Simulation summary

We ran r2SCAN meta-GGA on Hf1 O3 Sn1 in R-3, #148 and found that its crystallographic density Dx is 6.37 g/cm^3, its formation energy ΔEcp relative to the most competing phases is 116 meV per atom and its cohesive energy per atom is 6.36 eV/atom.
When Al1 B4 P4 Sb1 in I-4, #82 is calculated with DFT-LDA, the electron effective mass is 0.34 m_e.
When Cu1 Ru2 Y4 Zn1 in R-3m, #166 is calculated with r2SCAN meta-GGA, the EFG Vzz (Cu) is 0.18 ×10²¹ V/m², the EFG asymmetry (Cu) is 0.00, the absolute value of the nuclear quadrupole coupling constant of copper is 0.943 MHz, the max. NQR freq. (Cu) is 0.472 MHz, the EFG Vzz (Zn) is -0.20 ×10²¹ V/m² and the EFG asymmetry (Zn) is 0.00.
When Ag1 Au1 Pt1 Y1 in F222, #22 is calculated with SG4, the average volume per atom is 18.1 A^3/atom.
We ran r2SCAN+U on Cr1 O9 Sr3 Ta2 in P-3m1, #164 and found that its ε2^inter(0.5 eV) is 1.4, its ε2^inter(0.75 eV) is 1.5, its ε2^inter(1 eV) is 0.86, its ε2^inter(1.25 eV) is 0.42, its ε2^inter(1.5 eV) is 0.22 and its ε2^inter(2 eV) is 0.08.
When Ag1 Cd1 Cu1 Se2 Si1 Te2 in P1, #1 is calculated with DFT-LDA, the average volume per atom is 25.3 A^3/atom.
When Mg1 Pd1 Y1 Zn1 in F-43m, #216 is calculated with r2SCAN meta-GGA, the reflectance at 450 nm is 24 %, the reflectance at 550 nm is 53 %, the reflectance at 633 nm is 69 % and the reflectance at 650 nm is 72 %.
We ran r2SCAN+rVV10 on CsAgLaBr5 in C2/c and found that its mean Bader charge on cesium atoms is 0.86 e, its mean Bader charge on silver atoms is 0.51 e, its mean Bader charge on lanthanum atoms is 2.02 e and its mean Bader charge on bromine atoms is -0.68 e.
We ran r2SCAN meta-GGA on Cu1 Dy2 Ge4 O12 in P-1, #2 and found that its average volume per atom is 13.2 A^3/atom. As measured, it has a volume of 13.24 Å³/atom (diffraction).
When Hf3TaNi4 in P4/mmm is calculated with DFT (PBEsol) (remark: doubtful), the length of lattice vector c is 12.50 Å.
When conduction electrons in Bi5 La1 O9 in Cm, #8 is calculated with r2SCAN + spin-orbit coupling, the S at carrier concentration 1e+18 cm⁻³ and T = 600 K is -640 μV K⁻¹, the S at carrier concentration 1e+19 cm⁻³ and T = 600 K is -442 μV K⁻¹, the S at carrier concentration 1e+20 cm⁻³ and T = 600 K is -244 μV K⁻¹ and the S at carrier concentration 1e+21 cm⁻³ and T = 600 K is -76 μV K⁻¹.
When Si3 Y4 (100) in I-43d, #220 (half a plane of Y termination above Si and, on the other side, half a plane of Y termination above 2 Si) is calculated with r2SCAN meta-GGA, the average surface energy is 1.29 J/m² and the average isotropic surface stress (positive = tensile) is 0.6 N/m.